{"formula": "AlPSe3S", "sg": "P1, no. 1", "xc": "r²SCAN+rVV10", "B0 [GPa]": 27}
{"formula": "BaMg5Pd2", "sg": "Immm, no. 71", "xc": "DFT (r2SCAN)", "B0 [GPa]": 42}
{"formula": "Ni5Cu3Zn3", "sg": "P1", "xc": "DFT (r2SCAN)", "B0 [GPa]": 174}
{"formula": "Pt3Ag2Cu2", "sg": "C2/m, no. 12", "xc": "PET-OMat-S (machine-learned potential)", "B0 [GPa]": 159}
{"formula": "Bi2O3", "sg": "P21/c", "xc": "DFT (r2SCAN)", "B0 [GPa]": 37, "measured": "Bi2O3 (alpha, monoclinic, P21/c): bulk modulus = 85.4 GPa (powder, 300 K, high-pressure synchrotron XRD)"}
{"formula": "spinel CuInSnS4", "sg": "Imma, no. 74", "xc": "r²SCAN+rVV10", "B0 [GPa]": 82}
{"formula": "Tb3Ga5O12", "sg": "Ia-3d, no. 230", "xc": "DFT (r2SCAN)", "B0 [GPa]": 179}
{"formula": "Y6SiTe3Se2", "sg": "C2/m", "xc": "r²SCAN+rVV10", "B0 [GPa]": 72}
{"formula": "Y2Rh9B6", "sg": "P6/mmm, no. 191", "xc": "DFT (r2SCAN)", "B0 [GPa]": 220}
{"formula": "InSbS3", "sg": "Pnma", "xc": "r²SCAN+rVV10", "B0 [GPa]": 36}
{"formula": "Pb2O3", "sg": "P21/c", "xc": "DFT (r2SCAN)", "B0 [GPa]": 78}
{"formula": "CaZr3N4", "sg": "Pm-3m, no. 221", "xc": "DFT (r2SCAN)", "B0 [GPa]": 229}
{"formula": "Ni2O3", "sg": "R-3, no. 148", "xc": "r²SCAN+U", "B0 [GPa]": 214}
{"formula": "ZnAl2As2Te", "sg": "C2221, no. 20", "xc": "DFT (r2SCAN)", "B0 [GPa]": 65}
{"formula": "W3Mo2C5", "sg": "P-6m2, no. 187", "xc": "SevenNet-0 (machine-learned potential)", "B0 [GPa]": 380}
{"formula": "GeSi5", "sg": "I-4m2, no. 119", "xc": "r²SCAN+rVV10", "B0 [GPa]": 95}
{"formula": "Ba6Pt2AuN", "sg": "R3", "xc": "DFT (r2SCAN)", "B0 [GPa]": 29}
{"formula": "Co3IrAl2Ga2", "sg": "Pmmm, no. 47", "xc": "PET-OMat-S (machine-learned potential)", "B0 [GPa]": 183}
{"formula": "Nb6GaBi", "sg": "Pm-3, no. 200", "xc": "MACE-MPA-0 (machine-learned potential)", "B0 [GPa]": 151}
{"formula": "SrCaCoN2", "sg": "C2/m, no. 12", "xc": "DFT (r2SCAN)", "B0 [GPa]": 52}
{"formula": "Cs2ZnBr4", "sg": "Pnma, no. 62", "xc": "r²SCAN+rVV10", "B0 [GPa]": 15}
{"formula": "D03 Fe3Si", "xc": "PET-OMat-S (machine-learned potential)", "B0 [GPa]": 191}
{"formula": "Sc2Ni3Ga5", "sg": "Cmc21, no. 36", "xc": "DFT (r2SCAN)", "B0 [GPa]": 121}
{"formula": "ZrF4", "sg": "P21/c, no. 14", "xc": "DFT (r2SCAN)", "B0 [GPa]": 102}
{"formula": "CaAu2Al", "sg": "R-3m, no. 166", "xc": "PET-OMAD-S (machine-learned potential)", "B0 [GPa]": 58}
{"formula": "SrUO4", "sg": "R-3m", "xc": "DFT (r2SCAN)", "B0 [GPa]": 147}
{"formula": "Ti2Cu", "sg": "I4/mmm, no. 139", "xc": "DFT (r2SCAN)", "B0 [GPa]": 134}
{"formula": "Ta12W12Os5Au3", "sg": "Im-3, no. 204", "xc": "DFT (r2SCAN)", "B0 [GPa]": 274}
{"formula": "CaSnCl6", "sg": "R-3, no. 148", "case": "at the lattice parameters of CaTiCl6", "xc": "DFT (LDA)", "B0 [GPa]": 53}
{"formula": "Sr2YNbO6", "sg": "C2/m", "xc": "DFT (r2SCAN)", "B0 [GPa]": 148}
{"formula": "RaPbF6", "sg": "P21/c", "xc": "DFT (r2SCAN)", "B0 [GPa]": 47}
{"formula": "MnSc2Se2S2", "sg": "Cm, no. 8", "xc": "DFT (r2SCAN)", "B0 [GPa]": 61}